DFT results

| Crystal | Symmetry | Case | Functional | Remark | Result | observed |
|---|---|---|---|---|---|---|
| tantalum disilicide on top of Ga2AsP(110) | - | - | r2SCAN with HSE06 band edges | this method failed a lab check: a barrier's change between two contacts on one III–V crystal; this method failed a lab check: a barrier's change between two nitrides or other such compounds on Si or Ge | electron barrier 1.07 eV; hole barrier 0.74 eV | - |
| MnCoPtAl | F-43m | - | PBEsol | - | lowest optical phonon at the zone centre (negative if imaginary) 185.0 cm⁻¹ | - |
| lutetium monosilicide on top of silicon(110), with segregated Te | - | - | r²SCAN | - | interface energy 0.87 J/m² | - |
| Ba2Nd2Co4O11 | P2/m | - | r2SCAN+U | - | states at the Fermi level 0.11 per eV per atom | - |
| Ba4PtAu | P4/mmm | - | r²SCAN | - | absorption of a small sphere in water (400 to 700 nm) 37 μm²/μm³; absorption of a small sphere in water (700 to 1350 nm) 7.4 μm²/μm³ | - |
| lithium antimonide (Li3Sb) | Fm-3m | +2.4% [110]/[001] shear strain | PBEsol | without LO-TO splitting | top optical phonon 359 cm-1 | - |
| Cs3Ag2I | P4/mmm | - | LDA | doubtful: it relaxed to a cell whose proportions differ from the given one's by over 8% | energy of formation -0.56 eV/atom | - |
| FeRe3O12 | P6_3/m | - | r2SCAN+U | - | volume 20.5 Å³/atom | - |
| Tl2In3I5 | C2/m | - | r2SCAN+rVV10 | - | energy of formation -0.56 eV/atom | - |
| CoIr2 | I4/mmm | - | r²SCAN | - | mean interband ε2 from 800 to 2500 nm 94 | - |
| La2Ni4GaSi | P-3m1 | - | r²SCAN | - | interband ε2 (3 eV) 11; interband ε2 (5 eV) 7.5 | - |
| PdGe14Si17 | Pm | - | r²SCAN | - | states at the Fermi level per eV per atom of its element (Pd 4d) 0.30; states at the Fermi level per eV per atom of its element (Ge 4s) 0.011; states at the Fermi level per eV per atom of its element (Ge 4p) 0.058; states at the Fermi level per eV per atom of its element (Si 3p) 0.077 | - |
| RbLiPb2Cl6 | R3 | - | r2SCAN+rVV10 | - | field gradient Vzz (Rb) 3.42 ×10²¹ V/m²; field gradient's asymmetry (Rb) 0.00; quadrupole coupling size (Rb) 11.0 MHz; highest NQR line (Rb) 5.52 MHz; field gradient Vzz (Li) 0.00 ×10²¹ V/m² | - |
| LiCuP2N4 | P222_1 | - | r²SCAN | - | bulk modulus 183 GPa | - |
| Y3Ni2RuAl3 | P-62m | (0001) surface, no spin | r²SCAN | - | surface energy 1.56 J/m2 | - |
| Cu(H2PO2)2 | P21/c | - | r2SCAN+rVV10 | - | shear modulus 14 GPa; Young's modulus 34 GPa | - |
| RhCo | P4mm | (110) surface, 3.7 Å film | HSE06 | doubtful: the k-mesh, or the interpolation on it, may be too coarse | work function 4.42 eV | - |
| ferroelectric LiNbO3 | R3c | - | mBEEF | - | volume 10.5 Å³/atom | volume 10.62 Å³/atom (diffraction) |
| La2Rh5Ge4 | Fmmm | - | r²SCAN | - | nearest neighbours (Rh–Ge) 2.43 Å; nearest neighbours (La–Ge) 3.27 Å | - |
| K2HgO2(001)/copper vanadium selenide (100) interface | - | - | r2SCAN+rVV10 | - | shortest distance across 1.84 Å | - |
| CrAl14 | P4_2/mnm | - | r²SCAN | - | states at the Fermi level per eV per atom of its element (Cr 3d) 0.88; states at the Fermi level per eV per atom of its element (Al 3p) 0.24 | - |
| Cs3SbS3 | P213 | - | r2SCAN+rVV10 | - | electrons per atom (filled shells, Cs 5p) 6.0; band centre from the valence band top (filled shells, Cs 5p) -7.90 eV; electrons per atom (filled shells, Sb 5s) 1.7; band centre from the valence band top (filled shells, Sb 5s) -8.33 eV; electrons per atom (filled shells, Sb 5p) 2.7; electrons per atom (filled shells, S 3p) 5.0 | - |
| La4Ni2Au | Cc | - | r²SCAN | - | plasma frequency 1.73 eV; rms Fermi velocity 1.86 ×10⁵ m/s; resistivity times mean free path 33.1 ×10⁻¹⁶ Ω m²; lowest plasma frequency 1.65 eV; highest plasma frequency 1.84 eV; resistivity times mean free path along best axis 29.3 ×10⁻¹⁶ Ω m² | - |
| Cu6NbVTe8 | P-42m | W dopant on a Nb site | HSE06 | further charges may be stable | transition level above valence band (+1/0) 0.58 eV; transition level below conduction band (+1/0) 0.77 eV | - |
| Sr5(BO3)3Cl | C222_1 | - | r²SCAN | - | mean Bader basin volume (Sr) 16.9 Å³; mean Bader basin volume (B) 1.7 Å³; mean Bader basin volume (O) 16.2 Å³; mean Bader basin volume (Cl) 29.1 Å³ | - |
| Ag2Nb3TeS6 | Amm2 | - | r²SCAN | - | unscreened plasma energy of free electrons 2.08 eV; least unscreened plasma energy over polarisations 1.75 eV; lowest plasmon 0.71 eV; width of clear window above plasmon 0.11 eV; sunlight absorbed by an opaque piece 64 %; daylight through a 10 nm film 37 % | - |
| NbRuIrCo | Pmmm | -1.6% equibiaxial strain in (001) | PBEsol | without LO-TO splitting | top optical phonon 225 cm-1 | - |
| Cs3Tl2InCl6 | C2/m | - | r2SCAN+rVV10 | - | mean electron mass 0.52 m_e | - |
| Nb3Sb(PO4)6 | Pc | - | r2SCAN shifted to the HSE06 gap | - | refractive index at long wavelengths 1.88; electronic permittivity 3.52; refractive index at 589 nm 1.95; birefringence at long wavelengths 0.012; birefringence at 589 nm 0.015; Abbe number 13 | - |
| In2Mo15Se19 | R-3c | - | r²SCAN | - | nearest neighbours (Mo–Se) 2.54 Å; nearest neighbours (In–Se) 3.24 Å | - |
| CuSnBi | F-43m | - | PBEsol | - | lowest optical phonon at the zone centre (negative if imaginary) 87.91 cm⁻¹ | - |
| LiSr2NH2 | Pnma | T = 300 K | r²SCAN | - | lattice thermal conductivity 4.1 W/(m K); isotopically pure lattice thermal conductivity 4.1 W/(m K); lattice thermal conductivity in 100 nm grains 2.8 W/(m K); lattice thermal diffusivity 2.3 mm²/s; isochoric heat capacity 1.80 MJ/(m³ K); heat capacity weighted anharmonic linewidth percent of frequency 4.3 | - |